Simulation summary

Task: estimate the DFT-PBEsol result for Ti6InSi (P-6m2).
Answer: lowest q = 0 optical phonon frequency ν_opt (minus sign if imaginary) 113.0 cm-1, phonon-induced electrical resistivity parallel to the basal plane at 300 K 192.8 uOhm cm, c-axis ρe-ph at 300 K 72.21 uOhm cm, electron-phonon mass enhancement parameter λ 0.583 and average distance an electron travels between collisions at 300 K 2.012 nm

Q: What does DFT-PBEsol give for Sr2GeO4 (I4/mmm)?
A: The lowest q = 0 optical phonon frequency ν_opt (minus sign if imaginary) is 125.8 cm-1, the average electronic part of the relative permittivity is 4.101, the static refractive index n(0) averaged over directions is 2.025 and the optical birefringence (extraordinary minus ordinary) is -0.005.

Task: estimate the HSE06+D3(BJ) result for ZrTe2 (R-3m) (ε_[11-20] = -2.4%, uniaxial).
Answer: lowest q = 0 optical phonon frequency ν_opt (minus sign if imaginary) 104.0 cm-1

Q: What does DFT (r2SCAN) give for InTi5 (P-6m2) (under 10 GPa)?
A: The lowest q = 0 optical phonon frequency ν_opt (minus sign if imaginary) is 64.64 cm-1.

Task: estimate the GFN1-xTB (tight binding) result for ordered Sn0.9Si0.1 (R3m).
Answer: lowest q = 0 optical phonon frequency ν_opt (minus sign if imaginary) 19.77 cm-1

Task: estimate the DFT (r2SCAN) result for CdIn2SnO6 (R-3).
Answer: lowest q = 0 optical phonon frequency ν_opt (minus sign if imaginary) 88.77 cm-1, direction-averaged lattice contribution to the thermal conductivity at 300 K 6.811 W/mK, κ_lat ⊥ c at 300 K 7.336 W/mK and κl,avg (300 K, no isotope scattering) 6.845 W/mK

Task: estimate the r2SCAN+rVV10 result for SnMoS2Se2 (P-6m2).
Answer: lowest q = 0 optical phonon frequency ν_opt (minus sign if imaginary) -47.78 cm-1

Task: estimate the PET-OMAD-S+D3(BJ) (machine-learned potential) result for B4 ZnO (ε_[1-100] = -1%, uniaxial).
Answer: lowest q = 0 optical phonon frequency ν_opt (minus sign if imaginary) 81.45 cm-1, direction-averaged lattice contribution to the thermal conductivity at 300 K 33.40 W/mK, κ_lat ⊥ c at 300 K 31.33 W/mK, lattice thermal conductivity in the c direction at 300 K 37.55 W/mK and κl,avg (300 K, no isotope scattering) 36.65 W/mK
In the lab, unstrained ZnO (P63mc) shows a thermal conductivity of 55 W/(m K) (along c, 295 K, time-domain thermoreflectance). In the lab, unstrained ZnO (wurtzite, P63mc) shows a thermal conductivity of 0.54 W/(cm K) (300 K) and a thermal conductivity of 60 W/(m K) (in the basal plane).

Task: estimate the DFT-PBEsol result for ordered In0.75Al0.25P0.75Sb0.25 (Pmm2) (biaxially strained by +2% in the (100) plane).
Answer: lowest q = 0 optical phonon frequency ν_opt (minus sign if imaginary) 59.84 cm-1

Task: estimate the HSE06+D3 result for InSbS4 (P2/m) (ε_[010] = -1%, uniaxial).
Answer: lowest q = 0 optical phonon frequency ν_opt (minus sign if imaginary) 72.97 cm-1

Q: What does DFT-PBEsol give for ordered LiTlS0.5Te1.5 (C2) (biaxially strained by -1% in the (001) plane)?
A: The lowest q = 0 optical phonon frequency ν_opt (minus sign if imaginary) is 34.40 cm-1.

Task: estimate the DFT (r2SCAN) result for ordered Cd0.25Hg0.25Zn0.5Se (P3m1) (applied [11-20]–[1-100] shear of +2.25%).
Answer: lowest q = 0 optical phonon frequency ν_opt (minus sign if imaginary) 20.24 cm-1

Q: What does DFT-PBEsol give for Bi2Si2O7 (C2/m) (at 12 GPa)?
A: The lowest q = 0 optical phonon frequency ν_opt (minus sign if imaginary) is 68.72 cm-1, the average electronic part of the relative permittivity is 4.609 and the static refractive index n(0) averaged over directions is 2.147.

Q: What does r2SCAN+D3(BJ) give for ordered Ta3Te1.5S0.5 (Amm2) (-3% uniaxial deformation along [010], cell otherwise fixed)?
A: The lowest q = 0 optical phonon frequency ν_opt (minus sign if imaginary) is 31.11 cm-1.

Task: estimate the DFT (r2SCAN) result for ordered Si0.5Ge0.5 (P6_3mc) (biaxially strained by +1% in the (10-10) plane).
Answer: lowest q = 0 optical phonon frequency ν_opt (minus sign if imaginary) 68.03 cm-1

Q: What does DFT-PBEsol give for In3SiCN3 (Pm)?
A: The lowest q = 0 optical phonon frequency ν_opt (minus sign if imaginary) is 89.41 cm-1.